DFT results

According to r2SCAN, a neutral V_Mg center in MgRuAs (P4/nmm, #129) (supercell size: 24 atoms) has a mean outward shift of the defect site's first shell of neighbours of 0.006 Å and a largest shift of a host atom of 0.132 Å.
At the PBEsol level, In3Ga2PSb4 (Imm2, #44) shows a volume of 30.2 Å³ per atom.
According to r2SCAN, Sr2Pt4CuGe3 (P-4m2, #115) has an absorption of a small sphere in water (400 to 700 nm) of 25 μm²/μm³ and an absorption of a small sphere in water (700 to 1350 nm) of 6.7 μm²/μm³.
According to BLYP, gamma-CuBr (F-43m) has an electronic permittivity of 6.20. In the lab, it shows an electronic permittivity of 4.06.
At the r2SCAN level, Ag6GeF12 (R-3, #148) shows a vibrational free energy (50 K) of 37 meV/atom, a vibrational free energy (100 K) of 32 meV/atom, a vibrational free energy (200 K) of 11 meV/atom, a vibrational free energy (298 K) of -20 meV/atom, a vibrational free energy (600 K) of -156 meV/atom and a vibrational free energy (1000 K) of -395 meV/atom.
At the r2SCAN level, La2YPdPt2Sn3 (Amm2) shows a mean Bader charge (La) of 1.51 e, a mean Bader charge (Y) of 1.75 e, a mean Bader charge (Pd) of -1.01 e, a mean Bader charge (Pt) of -1.66 e and a mean Bader charge (Sn) of -0.15 e.
At the r2SCAN+rVV10 with HSE06 band edges level, a H_i center in Ag2CdGeTe3Se (Cm, #8) (at the defect's most favorable μ limit) (remark: further charges may be stable) shows a formation energy with Fermi level at valence band top (charge +1) of 1.17 eV and a formation energy with Fermi level at valence band top (charge -1) of 2.28 eV.
At the r2SCAN level, a Sr3AgZn(0 0 1) slab (P21/m, #11) shows a surface energy of 0.46 J/m².
At the HSE06 level, a C8H6Br2CdN4(1 1 0) slab (Cmcm, #63) (terminated by H over CN (out of CNBr2) and 2 N, from the bulk band edges) shows a surface ionization energy of 7.02 eV.
At the r2SCAN level, IrCuZn2 (P4/mmm, #123) shows an elastic constant (C11) of 254 GPa, an elastic constant (C12) of 138 GPa, an elastic constant (C13) of 160 GPa, an elastic constant (C33) of 233 GPa, an elastic constant (C44) of 107 GPa and an elastic constant (C66) of 97.3 GPa.
According to r2SCAN+U, Cr(SO4)F (C2/c, #15) has an elastic constant (C46) of 1.4 GPa.
At the r2SCAN level, BaPd9Ge2 (I41/amd) shows an electrons per atom (filled shells, Ge 4p) of 2.6 and a band centre from the Fermi level (filled shells, Ge 4p) of -4.34 eV.
According to HSE06, Ag10Ge3S11 (P-1) has a calculated band gap of 1.83 eV.
According to r2SCAN, LuCoH6 (R-3m) (on the lattice of LaCoH6) has a calculated band gap of 2.07 eV.
According to r2SCAN+rVV10, Rb2CuIrCl6 (P-3m1, #164) has a mean electron effective mass of 1.30 electron masses.
According to Boltzmann equation in r2SCAN+U, TiTaO4 (P21/c) (temperature: 300) (remark: without scattering by spins) has a mean lattice thermal conductivity at 300 K by the Boltzmann equation in r2SCAN+U of 10.90 W/(m K), a lattice thermal conductivity in its worst direction at 300 K by the Boltzmann equation in r2SCAN+U of 8.12 W/(m K) and a ratio of the best direction's lattice thermal conductivity to the worst's at 300 K by the Boltzmann equation in r2SCAN+U of 1.71.
According to r2SCAN shifted to the HSE06 gap, CdPu2O8 (C2/m, #12) has a calculated onset above band gap of 0.08 eV, an onset of direct absorption at 10 per μm of 2.94 eV, a direct absorption at 589 nm of 0.00 per μm and an efficiency of an ideal solar cell 0.5 μm thick by direct absorption of 10.7 %.
At the r2SCAN level, DyMnSi (Pnma, #62) shows a density of 7.16 g/cm³.
According to r2SCAN, Ca2AuZn5 (Cmcm, #63) has a mean Bader basin volume (Ca) of 14.2 Å³, a mean Bader basin volume (Au) of 33.4 Å³ and a mean Bader basin volume (Zn) of 19.0 Å³.
According to r2SCAN with HSE06's shift, Ti–Ta–O glass (18.4 at.% Ti, 12.8 at.% Ta and 68.8 at.% O) (remark: a learned potential made the glass) has a calculated Tauc gap of 4.174 eV and a refractive index at 633 nm of 2.262.
At the r2SCAN level, Mg4Zn3 (P63/m) shows a permittivity at 633 nm (ε1) of -37 and a permittivity at 633 nm (ε2) of 27.
According to HSE06 with spin–orbit coupling, hole carriers in Na4SnS4 (P-421c, #114) has a Seebeck coefficient at 600 K (doping 1e+18 per cm³) of 701 μV/K, a Seebeck coefficient at 600 K (doping 1e+19 per cm³) of 503 μV/K, a Seebeck coefficient at 600 K (doping 1e+20 per cm³) of 308 μV/K and a Seebeck coefficient at 600 K (doping 1e+21 per cm³) of 138 μV/K.
At the r2SCAN level, KClO3 phase II shows a quadrupole coupling size (Cl) of 57.8 MHz, a highest NQR line (Cl) of 28.9 MHz, a field gradient Vzz (O) of 18.7 ×10²¹ V/m², a field gradient's asymmetry (O) of 0.09, a quadrupole coupling size (O) of 11.6 MHz and a highest NQR line (O) of 3.46 MHz.
At the r2SCAN level, ScPt2Ag (I4/mmm, #139) (using the ScPt2Zn cell parameters) shows a resistivity times mean free path, ρλ (in the basal plane) of 16.06 10⁻¹⁶ Ω m² and a resistivity times mean free path, ρλ (along c) of 12.45 10⁻¹⁶ Ω m².